{"compound": "RbPuO3Cl", "space_group": "P2_1/m, monoclinic", "method": "r2SCAN+U", "energy above hull [meV/atom]": 84, "density [g/cm³]": 5.44}
{"compound": "BaLu2Se4", "space_group": "Pnma, orthorhombic", "measured": "density = 6.97 g/cm³ (CaFe2O4 type, X-ray)", "method": "r2SCAN+rVV10", "energy above hull [meV/atom]": 0.0, "cohesive energy [eV/atom]": 5.42, "density [g/cm³]": 6.94}
{"compound": "CaMnSe2", "space_group": "P-3m1, trigonal", "method": "r2SCAN", "energy above hull [meV/atom]": 86, "cohesive energy [eV/atom]": 4.14, "density [g/cm³]": 4.54}
{"compound": "Ce2MnO4", "space_group": "Fd-3m, cubic", "method": "r2SCAN+U", "remark": "One compound that might be among its lowest competing phases, Ce16O27 (from the Materials Project, space group P1, with 86 atoms in its primitive cell), went uncalculated, so the energy above the hull may be too low", "energy above hull [meV/atom]": 224}
{"compound": "EuHgBr2", "space_group": "R-3m", "method": "r2SCAN+rVV10", "energy above hull [meV/atom]": 154, "cohesive energy [eV/atom]": 3.12, "density [g/cm³]": 5.71, "formation energy with spin-orbit coupling [eV/atom]": -1.564}
{"compound": "LaCu7O12", "space_group": "Im-3", "method": "r2SCAN", "energy above hull [meV/atom]": 4, "cohesive energy [eV/atom]": 4.30, "density [g/cm³]": 6.65}
{"compound": "Cs2CdH4", "space_group": "Pnma", "method": "r2SCAN", "energy above hull [meV/atom]": 0.0, "cohesive energy [eV/atom]": 1.94, "density [g/cm³]": 3.86}
{"compound": "BaSm2CuO5", "space_group": "Pnma, orthorhombic", "method": "r2SCAN+U", "remark": "4f levels left out", "energy above hull [meV/atom]": 0.0, "density [g/cm³]": 7.43, "net moment without 4f moments [μB per formula unit]": 0.00}